First-principles data

* BaNi2Ga2 (I4/mmm): SevenNet-0 (machine-learned potential) volume 19.3 Å3/atom
* K2Pb(OH)6 (R-3), O vacancy: DD-RSH-CAM (remark: further charges may be stable) double donor level (+/2+) above E_v 3.85 eV, double donor level (+/2+) below E_c 2.12 eV, donor level (0/+) above E_v 4.78 eV, donor ionization energy (0/+) 1.19 eV
* monoclinic Rb2Ca2Si3O9 (Pc, #7): r²SCAN electron polaron coupling constant α 3.46, electron polaron binding energy E_p 162 meV, polaron effective mass m*_p (electron) 1.1 mₑ, average energy of the polar longitudinal-optic modes 45 meV
* hexagonal Hf3Ti3Sn (P63/m, #176): r²SCAN tin 5p occupation number per atom 3.2, DOS-weighted average of E − E_F over occupied Sn 5p states -3.17 eV
* rhombohedral Ba3Ta2S8 (R-3m, #166): r²SCAN+rVV10 energy above hull (E_hull) 29 meV per atom, cohesion energy 5.50 eV atom⁻¹, ρ 4.73 g/cc, ΔH_f (incl. SOC) -1.804 eV atom⁻¹
* orthorhombic Hf2Mo2C3N (Pmmm, #47): PBEsol+DMFT maximum dynamically screened moment of a d shell in the paramagnetic state 0.147 μ_B, max. d-shell μ_inst 1.735 μ_B, quasiparticle mass renormalization 1.126
* Nb10Ga6N (P-31m): r²SCAN maximum ρλ over the transport axes 47.4 ×10⁻¹⁶ Ω m²
* rhombohedral Mg4Te3Se (R3m, #160): r²SCAN and r²SCAN+rVV10 optical permittivity ε_opt 4.83, ionic part of the relative permittivity 2.36, refractive index 2.20, birefringence Δn 0.002, reflectance in the transparent region below the gap 0.140, electronic polarizability 33.7 Å³ per formula unit
* LaH2I (R-3m): HSE calculated direct band gap 3.42 eV, calculated electronic band gap E_g with SOC included 3.00 eV, calculated smallest direct gap including spin–orbit coupling (SOC) 3.38 eV
* rhombohedral Zr3Cu2Al7 (R-3m, #166): r²SCAN shear modulus G 90.8 GPa, tensile modulus 219 GPa, Poisson's ratio ν 0.21, ρ 4.98 g/cc, bulk modulus under hydrostatic loading 125 GPa, universal anisotropic index 0.01
* tetragonal Y2WC2 (P42/mnm, #136): r²SCAN DOS(E_F) 0.38 per eV per atom
* CeAuSn (P63mc), 119Sn Mössbauer spectrum: r²SCAN isomer shift (IS) at the Sn site relative to CaSnO3 or SnO2 1.85 mm/s, Sn quadrupole splitting -0.47 mm/s, electric field gradient V_zz at Sn 5.72 ×10²¹ V/m², asymmetry parameter of the electric field gradient at Sn 0.00
* tetragonal Sr5As3F (I4/mcm, #140): r²SCAN+rVV10 bulk/shear modulus ratio 1.60, speed of sound (longitudinal) 4.19 km/s, v_t 2.45 km/s, v_m 2.71 km/s, Debye temperature 265 K, minimum lattice contribution to the thermal conductivity 0.54 W/m·K
* tetragonal NiZn3 (I4/mmm, #139): GGA-PBEsol bulk resistivity at room temperature 8.6 μΩ·cm
* Li2WS4 homobilayer: r²SCAN+rVV10 interlayer normal stiffness 31.0 GPa/nm, k_s 7.52 GPa/nm, interlayer distance between facing atomic planes 2.78 angstrom
* tetragonal Ni2CuZn5 (I4/mmm, #139): r²SCAN mean Ni Bader volume 12.7 Å^3, mean Cu Bader volume 12.3 Å^3, mean Zn Bader volume 12.1 Å^3
* triclinic Fe5Ti3O12 (P1, #1): r²SCAN+U shifted to the HSE06 gap n(589 nm) at 33° from the a axis 2.51, n(589 nm) nearly ⊥ ab 2.65, n(589 nm) at 39° from the b axis 2.68
* cubic MgNi4Au (F-43m, #216): r²SCAN magnitude of the Ni spin magnetic moment with spin-orbit coupling 0.50 μ_B, net spin magnetisation including spin-orbit coupling 1.79 μB per formula unit
* monoclinic MnP2S6 (C2, #5): r²SCAN+rVV10 manganese 3d occupation number per atom 5.3, centroid of the occupied Mn 3d PDOS (E_VBM = 0) -3.20 eV, phosphorus 3p occupation number per atom 2.9, sulfur 3p occupation number per atom 4.5, centroid of the occupied S 3p PDOS (E_VBM = 0) -2.66 eV
* triclinic BaP8 (P-1, #2), vacancy on the Ba sublattice, at the chemical potential limit most favorable to the defect: r²SCAN with HSE06 band edges (remark: further charges may be stable) defect formation energy ΔH_D,q (q = -1, E_F = E_V) 2.98 eV, defect formation energy ΔH_D,q (q = -2, E_F = E_V) 3.29 eV
* hexagonal GdAgGe (P-62m, #189): BEEF-vdW spin magnetic moment of Gd 6.95 μ_B
* bunsenite (NiO): r²SCAN+U+rVV10 shear modulus G 110 GPa, tensile modulus 283 GPa [expt.: shear modulus = 90.77 GPa (single crystal, 298 K), Young's modulus = 231.9 GPa (single crystal, 298 K)]
* tetragonal AgZn2InTe4 (I-4, #82): r²SCAN ε_elec from r2SCAN 8.72
* rhombohedral BaPt4O8 (R-3m, #166): DFT-LDA volume 15.3 Å3/atom